First-principles data

monoclinic LiTlO₂ [No. 10] / DFT (r2SCAN) / net magnetization 0.00 μB/atom
trigonal LaCu₄PO [No. 147] / r2SCAN+rVV10, from the Fermi surface / average plasma frequency ω_p 2.35 eV
rhombohedral DyScS₃ [No. 155] / DFT (r2SCAN) / mass per unit volume 4.34 g/cm3 / energy above the lowest-energy combination of other phases 45 meV per atom
SrAg2Ge2 [I4/mmm] / PET-OMAD-S (machine-learned potential) / Voigt–Reuss–Hill shear modulus 33.04 GPa / Young's modulus E in the Hill approximation 85.22 GPa / elastic stiffness constant C11 115.5 GPa / elastic stiffness constant C12 26.03 GPa / elastic stiffness constant C13 54.91 GPa / elastic stiffness constant C33 108.1 GPa
tetragonal GaScIn₂N₄ [No. 119] / DFT (r2SCAN) / average volume per atom 11.7 A^3/atom
rock-salt LaS / DFT (PBE) / average volume per atom 25.5 A^3/atom; vs measured: volume 25.08 Å³/atom (diffraction)
GaBP2 [P-4m2] / r2SCAN+D3(BJ) / average volume per atom 15.7 A^3/atom
Ga₂SeS, nanosheet / hybrid DFT (HSE06) / computed band gap E_g 2.97 eV
9R Li / MEAM (force field) / energy relative to bcc 0.00 meV per atom
tetragonal Rb₄Pb₄Sn₅ [No. 79] / DFT (PBE) / net magnetization 0.00 μB/atom
Ba3LuSb2O9 [Immm], gap: G0W0, wavelength: 297, thickness: 500 / an independent-particle absorption spectrum (r2SCAN, shifted to G0W0's gap) / computed offset of the absorption edge above E_g 0.14 eV / index of refraction n for 297 nm light 2.39 / birefringence Δn at 297 nm 0.928
triclinic C₂H₄O₂N₂ [No. 2] / r2SCAN+D4 / computed E_g^dir 3.89 eV
Pt7Li [Fm-3m] / DFT (PBE) / ΔH_f -0.26 eV per atom
wurtzite AlN [P63mc], -1.2% biaxial strain in the (0001) plane / r2SCAN+D4 / average volume per atom 10.1 A^3/atom; vs measured: unstrained AlN (P63mc): volume 10.43 Å³/atom (diffraction)
antifluorite K₂Te / DFT (PBE) / lattice parameter a 8.201 Å / mass per unit volume 2.478 g/cm3 / mean nearest-neighbour distance 3.551 Å / average distance d_avg from K to the 4 nearest atoms 3.551 Å; vs measured: a = 8.168 Å (antifluorite), density 2.51 g/cm³ (fluorite, X-ray)
CrRhO3 [R3c] / DFT (PBE) / maximum local moment m_max 2.32 Bohr magnetons / magnetization 0.68 T / energy by which FM order is favored over the best competing order 7 meV per magnetic atom
trigonal ZnSiN₂ [No. 156] / GLLB-SC / computed minimum direct energy gap 1.936 eV
CsCoBr3 [P63/mmc] / r2SCAN+U / ΔH_f -1.28 eV per atom
tetragonal AlBP₂ [No. 115], -2.25% biaxial strain in the (110) plane / DFT (PBEsol) / lowest zone-centre optic mode frequency (negative when imaginary) 170.0 cm-1
tetragonal CaNi₂Si₂ [No. 139] / DFT (PBEsol) / ΔH_f -0.69 eV per atom
orthorhombic ScBC [No. 63] / DFT (r2SCAN) / mass per unit volume 3.48 g/cm3 / cohesive energy 6.57 eV per atom / total DOS at the Fermi energy 0.17 per eV per atom
CaO, +0.8% uniaxial strain along [111] / PET-MAD-S 1.6+D3(BJ) (machine-learned potential) / average volume per atom 13.7 A^3/atom; vs measured: unstrained CaO (Fm-3m): volume 13.92 Å³/atom (298 K, diffraction)
tetragonal Th₃Si₂ [No. 127] / DFT (r2SCAN) / mass per unit volume 9.71 g/cm3 / energy above the lowest-energy combination of other phases -53 meV per atom / cohesive energy 6.11 eV per atom / total DOS at the Fermi energy 0.81 per eV per atom; vs measured: density 9.8 g/cm³ (X-ray)
C15 LuAl₂ / DFT (PBEsol) / Drude plasma energy ħω_p averaged over directions 4.157 eV / direction-averaged ρλ 14.13 10⁻¹⁶ Ω m² / Poisson's ratio ν_H in the Hill approximation 0.194 / longitudinal wave velocity of the polycrystalline aggregate 5.166 km s⁻¹ / v_t (polycrystal) 3.184 km s⁻¹ / θ_D from elastic constants 393.2 K; vs measured: Debye temperature 384 K (calorimetric, low-temperature heat capacity)